Compound & Symmetry & System & Theory & Remark & Result & experiment \\
\hline
9R-barium metasilicate & - & barium vacancy, site 6c at 0 0 0.21, in the growth that favours it most & r2SCAN with HSE06 band edges & - & E$_{form}$ (E$_F$ at midgap) 0.05 eV & - \\
La2Pt3ZnSb4 & P-4m2 & - & SOGGA & - & volume per atom 22.3 Å3/atom & - \\
CuCoPtS4 & Imma & - & r2SCAN shifted to the HSE06 gap & - & calculated offset of the absorption onset above the band gap 0.76 eV; lowest photon energy with direct absorption coefficient α$_{dir}$ ≥ 10 μm⁻¹ 2.04 eV; direct absorption coefficient at 589 nm 15 per μm; ideal PCE at 0.5 μm absorber thickness (direct transitions only) 13.2 % & - \\
cubic spinel zinc indate & - & - & r2SCAN meta-GGA & - & G 64 GPa; elastic modulus 170 GPa & - \\
La$_2$PdPt$_3$Sn$_4$ & P-4m2, no. 115 & - & r2SCAN meta-GGA & - & crystal density 10.6 g/cc & - \\
Ta$_2$Te & C2/m, no. 12 & - & r2SCAN meta-GGA & - & bare intraband plasma frequency ħω_p 2.33 eV; lowest bare plasma energy over all polarisations 2.14 eV; lowest-energy plasmon 20.75 eV; solar-weighted absorptance of an optically thick sample 45 %; luminous transmittance of a 10 nm thick film 24 %; bandwidth of hyperbolic dispersion 0.00 eV & - \\
Rb3AsO4 & Pnma & - & r2SCAN meta-GGA & - & average frequency weighted by the Rb partial VDOS 84 cm⁻¹; average frequency weighted by the As partial VDOS 318 cm⁻¹; average frequency weighted by the O partial VDOS 392 cm⁻¹ & - \\
K$_3$Sr$_2$PaS$_6$ & C2/m, no. 12 & - & r2SCAN+rVV10 & - & formation energy per atom -2.02 eV atom⁻¹ & - \\
Y$_4$GaPTe$_2$ & P2/m, no. 10 & - & r2SCAN+rVV10 & - & volume per atom 26.6 Å3/atom & - \\
V$_4$P$_3$S & P6$_3$/mmc, no. 194 & - & r2SCAN meta-GGA & - & site magnetic moment (max.) 1.39 μB; saturation magnetic polarisation J$_s$ 0.02 T; magnitude of the spin polarisation P at the Fermi energy 10 % & - \\
SrPbMn$_2$Si$_2$O$_9$ & Pca2$_1$, no. 29 & - & r2SCAN+U & - & site magnetic moment (max.) 3.32 μB; saturation magnetic polarisation J$_s$ 0.00 T; E(lowest non-FM order) − E(FM) -2.3 meV per magnetic atom & - \\
cubic yttrium oxide & - & complex formed by hafnium substituting for yttrium and zirconium substituting for yttrium & PBE0 & - & charge-state transition level (+1/+2) referenced to the VBM 5.20 eV; charge-state transition level (0/+1) referenced to the VBM 5.33 eV; charge-state transition level (-1/0) referenced to the VBM 5.82 eV & - \\
CaSb$_2$O$_4$ & P4$_2$/mbc, no. 135 & - & r2SCAN meta-GGA & - & mean net atomic charge of Ca from Bader analysis 1.58 e; mean net atomic charge of Sb from Bader analysis 1.88 e; mean net atomic charge of O from Bader analysis -1.34 e & - \\
CrB-type yttrium monosilicide & - & -1.5% biaxial strain in the (100) plane & HSE06 hybrid DFT & - & lowest optical-branch frequency at the BZ center (negative for an imaginary mode) 155.7 cm⁻¹ & - \\
Co6AgAl2 & Fmmm & - & HSE06 hybrid DFT & doubtful: it relaxed to a cell whose proportions differ from the given one's by over 8% & DOS near E$_F$ (about ±0.2 eV) 0.169 states/eV per atom; near-E$_F$ spin polarization 44.42 %; largest atomic spin magnetic moment 2.165 μB & - \\
LiTlHgS$_2$ & C2/m, no. 12 & - & r2SCAN+rVV10 & - & volume per atom 23.7 Å3/atom & - \\
Pt5B2 & C2/c & - & r2SCAN meta-GGA & - & mean net atomic charge of Pt from Bader analysis -0.18 e; mean net atomic charge of B from Bader analysis 0.44 e & - \\
C (carbon) & Fd-3m, no. 227 & substitutional gold, in the growth that favours it most & r2SCAN with HSE06 band edges & - & charge-state +3 formation energy (E$_F$ at the VB maximum) 13.37 eV; charge-state +2 formation energy (E$_F$ at the VB maximum) 12.83 eV; charge-state +1 formation energy (E$_F$ at the VB maximum) 13.63 eV; charge-state 0 formation energy (E$_F$ at the VB maximum) 15.82 eV; charge-state -1 formation energy (E$_F$ at the VB maximum) 19.11 eV; charge-state -2 formation energy (E$_F$ at the VB maximum) 23.83 eV & - \\
Mg$_2$AgGaSe$_4$ & I-42m, no. 121 & +3.38% shear strain between [100] and [001] & HISS & - & calculated E$_g$ (direct) 2.872 eV & - \\
a-NiZrTi (atomic ratio Ni:Zr:Ti = 64:19:17) & - & - & r2SCAN meta-GGA & a learned potential made the glass; some cells are partly ordered & volumetric mass density 7.67 g/cc & - \\
B4 zinc oxide & - & oxygen vacancy diffusion, ion charge: -2, path: the easiest & r2SCAN on a learned potential's paths & - & diffusion barrier 1.35 eV & - \\
BaMnGe & P4/nmm, no. 129 & - & r2SCAN meta-GGA & - & DOS near E$_F$ (about ±0.2 eV) 0.549 states/eV per atom; near-E$_F$ spin polarization 6.27 %; largest atomic spin magnetic moment 4.166 μB & ordered moment = 3.7 μB (for Mn, by neutron diffraction) \\
ZnMoO2 & R-3m & - & r2SCAN+U & - & volume per atom 13.4 Å3/atom & - \\
AgNpBr5 & C2/c & - & r2SCAN+rVV10 & - & E$_{hull}$ 46 meV per atom; E$_{coh}$ 3.45 eV atom⁻¹; crystal density 5.34 g/cc; energy of formation including the spin-orbit interaction -1.224 eV atom⁻¹ & - \\
Fe$_5$CoNi & Cm, no. 8 & - & PET-OMat-S (machine-learned potential) & - & lowest optical-branch frequency at the BZ center (negative for an imaginary mode) 156.5 cm⁻¹ & - \\
Rh$_5$Pt$_4$ & I4/mmm, no. 139 & - & r2SCAN meta-GGA & - & Rh 4d projected DOS at the Fermi level (states/eV per Rh atom) 1.87; Pt 5d projected DOS at the Fermi level (states/eV per Pt atom) 1.15 & - \\
Zr$_3$Ni$_2$RhAl$_3$ & P-62m, no. 189 & - & r2SCAN meta-GGA & - & G 59.1 GPa; elastic modulus 157 GPa; Poisson's ratio (μ) 0.33; crystal density 6.48 g/cc; bulk modulus 151 GPa; elastic anisotropy (universal index) 1.6 & - \\
MnCl$_2$ (manganese(II) chloride) & P2$_1$, no. 4 & on the lattice of CrCl2 & HISS & - & largest atomic spin magnetic moment 4.627 μB & - \\
Y$_5$S$_7$ & C2/m, no. 12 & (010) surface, Y$_5$S$_7$-terminated, with Y$_5$S$_7$ beneath & r2SCAN meta-GGA & - & γ$_{surf}$ 1.16 J/m² & - \\
Sb$_2$As$_2$Te$_3$ & Pm, no. 6 & at 3 GPa & rev-vdW-DF2 & - & DOS near E$_F$ (about ±0.4 eV) 0.209 states/eV per atom & - \\
YCuIn & C2/m, no. 12 & - & DFT (PBEsol) & - & lowest optical-branch frequency at the BZ center (negative for an imaginary mode) 76.67 cm⁻¹; electron-phonon coupling strength λ 0.403; 300 K electron mean free path 5.304 nm & - \\
Rb$_3$OCl & Pnma, no. 62 & - & r2SCAN+rVV10 & - & DOS effective mass m$_d$* of the conduction band 0.39 m0; effective density of states at the conduction band edge at 300 K 6.1e+18 per cm³; energy separation between the two lowest conduction bands 0.69 eV; effective mass of holes 10 m0; m*$_{DOS}$,h 15 m0; hole effective density of states (Nv) at 300 K 1.5e+21 per cm³ & - \\